Computed values

struvite-type TlMgPO₄·6H₂O; DFT-HSE06; theoretical electronic band gap: 6.11 eV
Cu₂Te₂S [C2/m]; DFT-r2SCAN; softest optical mode frequency at q = 0 (negative if unstable): 43.66 cm⁻¹
ReAu₃Cu [C2/c]; DFT-PBEsol; ⟨d⟩ from the Re site to its 12 NNs: 2.794 Å
yttrium antimonide (100)/praseodymium oxychloride (001) junction; r²SCAN+rVV10 (remark: this method failed a lab check: work of separation); work of separation: 0.322 J/m2
non-crystalline Hf₀.₇₅Al₀.₂₅O₁.₈₇₅; r²SCAN+rVV10 (remark: a learned potential made the glass); Cahill-Watson-Pohl minimum thermal conductivity at T = 300 K: 0.97 W/m·K; high-temperature k_min from the Cahill model: 1.1 W/m·K; longitudinal sound velocity: 5.02 km s⁻¹; shear wave velocity: 2.64 km s⁻¹
Ga2TeS2 [I41md], Ga vacancy; r²SCAN+rVV10 with HSE06 band edges; number of unpaired spins in charge state +1: 0.00; number of unpaired spins in charge state -1: 0.00; number of unpaired spins in charge state -2: 1; number of unpaired spins in charge state -3: 0.00
Sn₃Bi [P4/mmm]; r²SCAN+rVV10; L* (CIELAB colour): 97; CIE a*: 0.00; yellowness (b*): 0.00; CIELAB chroma C*: 0.00
Na₃CrCl₆ [P-31c], T = 300 K; r²SCAN+U; phonon frequency at 50% of cumulative κ_lat (grain size 100 nm): 35 cm⁻¹; phonon frequency at 90% of cumulative κ_lat (grain size 100 nm): 131 cm⁻¹
SrNiSn2 [R-3m]; DFT-r2SCAN; 3d orbital population per Ni atom (occupied states): 9.0; band center ε_3d − EF of occupied Ni states: -1.61 eV; 5s orbital population per Sn atom (occupied states): 1.5; band center ε_5s − EF of occupied Sn states: -7.40 eV; 5p orbital population per Sn atom (occupied states): 3.1; band center ε_5p − EF of occupied Sn states: -2.71 eV
Ba₂ZnO₃ [Immm]; MS-PBEl; theoretical minimum direct energy gap: 1.218 eV
CsCdCrCl₆ [P312]; r²SCAN+U+rVV10; 5p orbital population per Cs atom (occupied states): 6.0; Cs 5p-band center vs. VBM (occupied states): -6.06 eV; 4d orbital population per Cd atom (occupied states): 10; Cd 4d-band center vs. VBM (occupied states): -6.40 eV; 3d orbital population per Cr atom (occupied states): 4.4; Cr 3d-band center vs. VBM (occupied states): -1.78 eV
ScNiPtGa [P-3m1]; DFT-r2SCAN; formation energy per atom: -0.84 eV/atom
CsMgBi [P4/nmm], (100) surface, 5.0 Å film; DFT-PBEsol; theoretical electronic band gap: 0.90 eV
TiIn₂ [P4/mmm]; DFT-r2SCAN; mean Ti Bader volume: 14.2 Å³; mean In Bader volume: 25.7 Å³
LaAlN₂ [P2₁/c]; DFT-HSE06; theoretical electronic band gap: 3.58 eV
Heusler Pd₂MnAl(100) slab, half a layer of MnAl termination above 2 Pd; DFT-r2SCAN; direction-averaged surface stress (tensile positive): 1.8 N/m
MnCo2Al3 [P4/mmm]; MS-B86bl; density of states N(E) averaged over approximately EF ± 0.2 eV: 0.368 states/eV per atom; spin polarization P close to the Fermi level: -58.88 %; largest on-site spin moment: 2.085 Bohr magnetons
cubic BAs; HSE06+D3; theoretical Eg^dir: 4.15 eV; bandgap calculated with spin–orbit coupling (SOC): 1.72 eV; crystallographic density Dx: 5.40 g/cm³; decomposition energy (negative if stable): -17 meV per atom; vs experiment: smallest direct gap = 4.12 eV (298 K, ellipsometry), band gap = 1.82 eV (cubic (zinc blende), single crystal, 300 K, UV-visible absorption), density = 5.22 g/cm³
low-pressure Mg₃BN₃, Mg self-interstitial (Mgᵢ), in the growth regime where the defect forms most readily; r²SCAN with HSE06 band edges (remark: further charges may be stable); formation energy with the Fermi level at midgap: 0.93 eV
boron arsenide (111)B/potassium hexachloroplatinate (111) junction; r²SCAN+rVV10; work of separation: 0.66 J/m2; minimum atom–atom distance between film and substrate: 1.81 Å; dipole potential step across the interface: 0.09 eV
Ag2PbO2 [C2/c], +2.4% biaxial strain in the (010) plane, other dimensions held; DFT-r2SCAN; softest optical mode frequency at q = 0 (negative if unstable): 37.51 cm⁻¹; average high-frequency dielectric constant: 6.556; static refractive index n(0) averaged over directions: 2.561
La₂Ni₄PtSb₃ [P-4m2]; DFT-r2SCAN; crystallographic density Dx: 9.17 g/cm³
HfZrIn₆ [P4/mmm]; DFT-r2SCAN; crystallographic density Dx: 8.978 g/cm³; average nearest-neighbour interatomic distance: 3.051 Å; a: 4.314 Å; unit-cell edge length c: 19.05 Å
Nb2Tc [I4/mmm], compare: elements; DFT-PBEsol; V0 (PBEsol): 16.31 Å³/atom; energy of formation ΔEf (GGA-PBEsol): -0.258 eV/atom